Simulation summary

At the HSE level, Sr10O(PO4)6 (P-6) shows a computed direct gap E_g^dir of 3.89 eV. According to vdW-DF2, 3R-silver gallium oxide has a computed direct gap E_g^dir of 1.35 eV. In the lab, AgGaO2 (Pna21) shows a band gap of 2.19 eV (powder). According to r²SCAN, In3O4F (Cc) has a computed direct gap E_g^dir of 1.78 eV. At the HSE level, silver tetrafluoroaurate (I4/mcm) shows a computed direct gap E_g^dir of 2.76 eV, a computed band gap with SOC of 2.66 eV and a computed smallest direct gap including spin–orbit coupling (SOC) of 2.66 eV.